cubic boron arsenide (space group F-43m) (at p = 5 GPa) was studied in DFT (PBEsol), where its electron effective mass m* equals 0.29 m0.
Within PBE+U, CsNaMnF6 (space group F-43m) (remark: doubtful) is found to have a m_h* (harmonic average over directions) of 3.247 m0.
Within r2SCAN+rVV10, Bi2K3Br9 (space group R32) is found to have a calculated band gap E_g of 3.85 eV.
As measured, PtSi (Pnma) has a volume of 14.79 Å³/atom (diffraction). Within PET-OMat-S (machine-learned potential), orthorhombic platinum silicide (space group Pnma) is found to have an atomic volume of 15.3 Å³ per atom.
Within HSE06 hybrid DFT, KAgO2 (space group Cmcm) is found to have a calculated smallest direct band-gap energy E_g,dir of 3.06 eV.
Cr5CoO9 (space group P-1) was studied in r2SCAN+U, where its ΔH_f equals -2.17 eV per atom.
Within r2SCAN meta-GGA, AlLi4RbO4 (space group C2221) is found to have an atomic volume of 11.5 Å³ per atom.
Cs2KAlBr6 (space group Fm-3m) was studied in r2SCAN+rVV10, where its ΔH_f equals -1.75 eV per atom.
Within r2SCAN meta-GGA, hcp lanthanum ((10-10) plane strained biaxially by -1.5%) (remark: doubtful) is found to have a mean magnitude of the group velocity on the Fermi surface of 3.172 10⁵ m/s.
Cd2SrSi2 (space group I4/mmm) (at the lattice parameters of SrCd2Ge2) was studied in DFT (PBEsol), where its DOS near E_F (about ±0.2 eV) equals 0.423 states/eV per atom.
Within AM05, Cd2SSe (space group P-4m2) (+2% uniaxial strain along [001], other dimensions held) is found to have an electron effective mass m* of 0.08 m0.
Bi2PbRa2 (space group Immm) was studied in anisotropic Eliashberg theory in PBEsol, where its T_c (aniso. Eliashberg) equals 2.9 K.
ordered Na0.25Li0.75Br (space group Pm-3m) was studied in DFT (PBEsol), where its average electronic part of the relative permittivity equals 3.350, its n_∞ (orientational average) equals 1.830 and its optical birefringence (extraordinary minus ordinary) equals 0.000.
Within r2SCAN+rVV10, TlHg2CsAs2 (space group P-3m1) is found to have a shear modulus G of 18 GPa and an elastic modulus of 45 GPa.
Within DFT (PBE), Rb3AgBr4 (space group Pm-3m) is found to have an average electronic part of the relative permittivity of 3.172, a n_∞ (orientational average) of 1.781 and an optical birefringence (extraordinary minus ordinary) of 0.000.
Within PET-MAD-S 1.6 (machine-learned potential), B2 AgMg (at p = 15 GPa) (remark: without LO-TO splitting) is found to have an ω_max(Γ) of 279 cm⁻¹.
Within HSE06@PBE, the (110) face of vacancy-ordered double perovskite cesium hexachloroplumbate(IV) (film 7.7 angstroms in thickness) is found to have a calculated band gap E_g of 2.74 eV.
Within r2SCAN+rVV10, K2TlAs5S9 (space group P1) is found to have a calculated band gap E_g of 1.29 eV.
Within DFT (PBE), magnesium selenide (space group Cmc21) is found to have an atomic volume of 26.9 Å³ per atom.
AlBN2 (space group P3m1) (-0.75% uniaxial strain along [1-100]) was studied in r2SCAN meta-GGA, where its calculated lowest direct band-gap energy E_dir equals 5.649 eV.
potassium aurate (space group Cmcm) was studied in HSE06 hybrid DFT, where its calculated smallest direct band-gap energy E_g,dir equals 3.71 eV.
Within r2SCAN meta-GGA, Bi2LaO4Br (space group P4/mmm) is found to have a ΔH_f of -2.12 eV per atom.
Within DFT (PBE), KCu4S3 (space group P4/mmm) is found to have a magnetic moment of 0.00 μB/atom.
ZnCoO5P (space group C2/c) was studied in r2SCAN+U, where its transport spin polarization for the optimal current direction equals 0.0 %, its maximum altermagnetic splitting ΔE_max equals 0.00 eV, its average altermagnetic (AM) splitting of opposite-spin bands equals 0.000 eV and its energy by which the lowest altermagnetic ordering is favored over its best non-AM competitor equals -2.7 meV per magnetic atom.